Calculated properties

Compound, Space group, expt., Theory, Remark, Result
zinc-blende ZnSe, F-43m, "linear thermal expansion coefficient = 7 10⁻⁶/K (cubic), Grüneisen parameter = 0 (zincblende, low-temperature limit, from thermal expansion), heat capacity = 50 J/(mol K) (298 K, experimental value from handbooks), standard entropy = 72.12 J/(mol K) (298 K, from fit to measured heat capacities, calorimetry)", PBE, -, mean linear thermal expansion coefficient at 300 K 8.700 10⁻⁶/K; mean Grüneisen parameter at 300 K 0.890; heat capacity at constant pressure at 300 K 47.90 J/(mol K); entropy at 298.15 K 74.40 J/(mol K)
La2PTe, P4/mmm, -, PET-OMAD-S (machine-learned potential), -, mean linear thermal expansion coefficient at 300 K 18.30 10⁻⁶/K; mean Grüneisen parameter at 300 K 2.689; heat capacity at constant pressure at 300 K 101.12 J/(mol K); entropy at 298.15 K 170.92 J/(mol K)
half-Heusler LiMgAs, -, -, PBEsol, -, mean linear thermal expansion coefficient at 300 K 15.31 10⁻⁶/K; mean Grüneisen parameter at 300 K 1.182; heat capacity at constant pressure at 300 K 68.04 J/(mol K); entropy at 298.15 K 79.29 J/(mol K)
ScInN2, P4/mmm, -, PBE, -, mean linear thermal expansion coefficient at 300 K 11.30 10⁻⁶/K; mean Grüneisen parameter at 300 K 2.165; heat capacity at constant pressure at 300 K 84.28 J/(mol K); entropy at 298.15 K 86.40 J/(mol K)
Pd, Fm-3m, "linear thermal expansion coefficient = 11.8 10⁻⁶/K (296 K, annealed), Grüneisen parameter = 2.25 (lattice part, low-temperature limit), heat capacity = 26.4 J/(mol K), standard entropy = 37 J/(mol K)", PBEsol, -, mean linear thermal expansion coefficient at 300 K 10.30 10⁻⁶/K; mean Grüneisen parameter at 300 K 2.236; heat capacity at constant pressure at 300 K 25.58 J/(mol K); entropy at 298.15 K 35.80 J/(mol K)
rock-salt SrO, Fm-3m, "linear thermal expansion coefficient = 13.95 10⁻⁶/K (cubic, 298 to 1473 K), Grüneisen parameter = 1.694 (rock salt, 298 K, thermodynamic, from expansion, bulk modulus and heat capacity), heat capacity = 45 J/(mol K) (298 K), standard entropy = 54.4 J/(mol K) (298.15 K, evaluated compilation)", PBEsol, -, mean linear thermal expansion coefficient at 300 K 12.82 10⁻⁶/K; mean Grüneisen parameter at 300 K 1.642; heat capacity at constant pressure at 300 K 45.74 J/(mol K); entropy at 298.15 K 54.66 J/(mol K)
ordered Sc0.5Al0.5N, P4/mmm, -, PBEsol, -, mean linear thermal expansion coefficient at 300 K 11.23 10⁻⁶/K; mean Grüneisen parameter at 300 K 2.469; heat capacity at constant pressure at 300 K 37.90 J/(mol K); entropy at 298.15 K 30.92 J/(mol K)
hcp K, -, "K (Im-3m): linear thermal expansion coefficient = 83 10⁻⁶/K (at STP), Grüneisen parameter = 1.34 (293 K, from expansion), heat capacity = 29 J/(mol K) (273 K), standard entropy = 15.2 cal/(mol K) (298 K, heat capacity integration); K (bcc, Im-3m): linear thermal expansion coefficient = 83 10⁻⁶/K (293 K)", PBEsol, doubtful, mean linear thermal expansion coefficient at 300 K 60.62 10⁻⁶/K; thermal expansion coefficient across the c axis at 300 K 58.72 10⁻⁶/K; thermal expansion coefficient along the c axis at 300 K 64.44 10⁻⁶/K; mean Grüneisen parameter at 300 K 1.137; heat capacity at constant pressure at 300 K 26.91 J/(mol K); entropy at 298.15 K 61.42 J/(mol K)
ZrV2B6, R-3m, -, PET-OMAD-S (machine-learned potential), -, mean linear thermal expansion coefficient at 300 K 5.829 10⁻⁶/K; mean Grüneisen parameter at 300 K 1.352; heat capacity at constant pressure at 300 K 141.21 J/(mol K); entropy at 298.15 K 102.33 J/(mol K)
β-LiPb, Pm-3m, -, PBEsol, -, mean linear thermal expansion coefficient at 300 K 26.55 10⁻⁶/K; mean Grüneisen parameter at 300 K 1.593; heat capacity at constant pressure at 300 K 49.14 J/(mol K); entropy at 298.15 K 82.74 J/(mol K)
ordered Zn0.5Hg0.5Te, P-4m2, -, PBE, -, mean linear thermal expansion coefficient at 300 K 10.26 10⁻⁶/K; mean Grüneisen parameter at 300 K 0.961; heat capacity at constant pressure at 300 K 49.20 J/(mol K); entropy at 298.15 K 96.98 J/(mol K)
zinc-blende ZnO, -, "ZnO (P63mc): Grüneisen parameter = 0.81; ZnO (hexagonal, P63mc): linear thermal expansion coefficient = 4 10⁻⁶/K (single crystal, whisker); ZnO (zincite, P63mc): heat capacity = 40.25 J/(mol K) (298 K), standard entropy = 43.9 J/(mol K) (298 K)", PBE, -, mean linear thermal expansion coefficient at 300 K 4.631 10⁻⁶/K; mean Grüneisen parameter at 300 K 0.656; heat capacity at constant pressure at 300 K 40.98 J/(mol K); entropy at 298.15 K 46.22 J/(mol K)
Y3CuAu2, P-3m1, -, PBEsol, -, mean linear thermal expansion coefficient at 300 K 12.34 10⁻⁶/K; mean Grüneisen parameter at 300 K 1.752; heat capacity at constant pressure at 300 K 152.22 J/(mol K); entropy at 298.15 K 292.26 J/(mol K)
rock-salt SrTe, -, -, PBEsol, -, mean linear thermal expansion coefficient at 300 K 15.21 10⁻⁶/K; mean Grüneisen parameter at 300 K 1.451; heat capacity at constant pressure at 300 K 49.90 J/(mol K); entropy at 298.15 K 91.56 J/(mol K)
rock-salt RbH, -, -, PBE, doubtful, mean linear thermal expansion coefficient at 300 K 42.75 10⁻⁶/K; mean Grüneisen parameter at 300 K 1.222; heat capacity at constant pressure at 300 K 41.78 J/(mol K); entropy at 298.15 K 64.68 J/(mol K)
rock-salt TiN, Fm-3m, "linear thermal expansion coefficient = 9.3 10⁻⁶/K (293 to 1273 K), heat capacity = 8.86 cal/(mol K) (298.15 K, low-temperature calorimetry), standard entropy = 30.3 J/(mol K) (B1, 298.15 K)", PBEsol, -, mean linear thermal expansion coefficient at 300 K 6.528 10⁻⁶/K; mean Grüneisen parameter at 300 K 1.783; heat capacity at constant pressure at 300 K 37.28 J/(mol K); entropy at 298.15 K 29.46 J/(mol K)
h-ScN, P63/mmc, "ScN (Fm-3m): linear thermal expansion coefficient = 8.1 10⁻⁶/K (Debye-Scherrer X-ray diffraction), heat capacity = 37.1 J/(mol K) (298.15 K), standard entropy = 30 J/(mol K)", PBEsol, -, mean linear thermal expansion coefficient at 300 K 5.442 10⁻⁶/K; mean Grüneisen parameter at 300 K 1.192; heat capacity at constant pressure at 300 K 37.30 J/(mol K); entropy at 298.15 K 29.94 J/(mol K)
ordered Al0.75Ga0.25As, P-43m, -, PET-OMAD-S (machine-learned potential), -, mean linear thermal expansion coefficient at 300 K 4.490 10⁻⁶/K; mean Grüneisen parameter at 300 K 0.548; heat capacity at constant pressure at 300 K 45.00 J/(mol K); entropy at 298.15 K 59.08 J/(mol K)
YScCu2, Fm-3m, -, PET-OMAD-S (machine-learned potential), -, mean linear thermal expansion coefficient at 300 K 13.66 10⁻⁶/K; mean Grüneisen parameter at 300 K 1.512; heat capacity at constant pressure at 300 K 98.28 J/(mol K); entropy at 298.15 K 162.40 J/(mol K)
LiBeSb, P4/nmm, -, PBEsol, -, mean linear thermal expansion coefficient at 300 K 22.30 10⁻⁶/K; thermal expansion coefficient across the c axis at 300 K 15.92 10⁻⁶/K; thermal expansion coefficient along the c axis at 300 K 35.06 10⁻⁶/K; mean Grüneisen parameter at 300 K 1.321; heat capacity at constant pressure at 300 K 67.59 J/(mol K); entropy at 298.15 K 84.15 J/(mol K)
CsCl-type YAu, -, -, PBEsol, -, mean linear thermal expansion coefficient at 300 K 13.55 10⁻⁶/K; mean Grüneisen parameter at 300 K 2.116; heat capacity at constant pressure at 300 K 51.14 J/(mol K); entropy at 298.15 K 101.50 J/(mol K)
ordered ZnTe0.5S0.5, P-4m2, -, PET-OMAD-S (machine-learned potential), -, mean linear thermal expansion coefficient at 300 K 9.384 10⁻⁶/K; mean Grüneisen parameter at 300 K 1.010; heat capacity at constant pressure at 300 K 47.22 J/(mol K); entropy at 298.15 K 70.76 J/(mol K)
ZrTa3C4, Pm-3m, -, PET-OMAD-S (machine-learned potential), -, mean linear thermal expansion coefficient at 300 K 5.704 10⁻⁶/K; mean Grüneisen parameter at 300 K 1.789; heat capacity at constant pressure at 300 K 148.64 J/(mol K); entropy at 298.15 K 163.76 J/(mol K)
B2 OsSi, -, -, PBEsol, -, mean linear thermal expansion coefficient at 300 K 7.077 10⁻⁶/K; mean Grüneisen parameter at 300 K 2.314; heat capacity at constant pressure at 300 K 45.08 J/(mol K); entropy at 298.15 K 51.78 J/(mol K)